DFT results

| Formula | Space group | System | Functional | Remark | Result | measured |
|---|---|---|---|---|---|---|
| Fe3Co5NiGaSi2 | Pmn21 | - | DFT-r2SCAN | - | bulk elastic modulus 205 GPa | - |
| Mn3Fe4 | I4/mmm | - | DFT-r2SCAN | - | V/N 12.6 Å3/atom | - |
| RhGeTe<sub>3</sub> | R-3 | Br at the Te position | r2SCAN+rVV10 with HSE06 band edges | - | charge-state transition level (-/+) referenced to the VBM 0.40 eV; charge-state transition level (-/+) under the CBM 0.19 eV | - |
| jalpaite (Ag<sub>3</sub>CuS<sub>2</sub>) | - | - | DFT-r2SCAN | - | V/N 18.4 Å3/atom | volume 18.41 Å³/atom (diffraction) |
| 9R-BaMnO<sub>3</sub> | - | (10-11) facet | r2SCAN+U | - | surface energy 0.87 J/m^2 | - |
| Bi4GeS7 | Cm | holes | r2SCAN with spin–orbit coupling | The undoped crystal's own electrons and holes change the coefficient by 10 μV/K or more up to 10¹⁹ per cm³ at 600 K and up to 10²⁰ at 900 K, and the second set's often at heavier doping and lower temperature too. Those values, of which some even have their sign reversed, hang on the gap, and on giving electrons and holes the same relaxation time. r2SCAN usually makes a gap too narrow. HSE06 gives these bands a gap of 0.56 eV | thermopower at 300 K for a doping level of 1e+18 cm⁻³ 598 μV/K; thermopower at 300 K for a doping level of 1e+19 cm⁻³ 405 μV/K; thermopower at 300 K for a doping level of 1e+20 cm⁻³ 214 μV/K; thermopower at 300 K for a doping level of 1e+21 cm⁻³ 62 μV/K | - |
| amorphous O-In-Ga-Zn (14.3 at.% In, 14.3 at.% Ga and 14.3 at.% Zn, balance O) | - | Pb at the Ga position, site-to-site average | DFT-HSE06 | this method missed its lab check; a learned potential made the glass; only 1 of 6 sites gave a value | E<sub>t</sub> − E<sub>V</sub>, vertical transition +1 → 0 3.06 eV; E<sub>c</sub> − E<sub>vert</sub>(+1→0) -0.28 eV | - |
| Y3Ir2Si4 | C2/m | - | DFT-r2SCAN | - | density of electronic states at ε<sub>F</sub> 0.55 per eV per atom | - |
| HfGa2 on β-Ga2O3(100) | - | - | DFT-r2SCAN | - | interface energy -0.86 J/m^2 | - |
| Cu<sub>2</sub>CdSiSe<sub>2</sub>S<sub>2</sub> | C2 | Cu-site vacancy, under the most favorable growth conditions for the defect | r2SCAN with HSE06 band edges | - | defect formation energy at the valence band maximum (q = 0) 1.04 eV; defect formation energy at the valence band maximum (q = -1) 1.14 eV | - |
| BaCu2O4 | I41/a | - | DFT-r2SCAN | - | shear elastic modulus 31.7 GPa; tensile modulus 87.2 GPa; lateral contraction ratio ν 0.37; ρ<sub>calc</sub> 5.87 g/cm³; modulus of hydrostatic compression 110 GPa; universal elastic anisotropy index 2.1 | - |
| Pd<sub>5</sub>ZnBi | P4/mmm | - | PBEsol+DMFT | - | long-time d-shell moment in the paramagnet (maximum over sites) 0.010 μ_B; largest equal-time local magnetic moment of any d shell 0.606 μ_B; mass enhancement m*/m 1.024 | - |
| LiY<sub>7</sub>Ni<sub>7</sub>TiF<sub>40</sub> | P1 | - | r2SCAN+U | - | V/N 14.2 Å3/atom | - |
| WCrSi<sub>4</sub> | C2/m | - | DFT-r2SCAN | - | E<sub>f</sub> -0.26 eV atom⁻¹ | - |
| SnTe<sub>2</sub> | R-3m | ultrathin sheet, layer count 1 | SCAN+rVV10 | - | energy of cleavage 0.37 J/m^2 | - |
| CsLaSiO<sub>4</sub> | P2<sub>1</sub>/m | - | DFT-r2SCAN | - | conduction-band density-of-states effective mass 0.69 mₑ; 300 K effective density of conduction-band states N<sub>C</sub> 1.4e+19 cm^-3; energy separation between the two lowest conduction bands 0.21 eV; m<sub>h</sub>* 7.9 mₑ; density of states effective mass of holes 18 mₑ; effective valence band density of states (300 K) 1.8e+21 cm^-3 | - |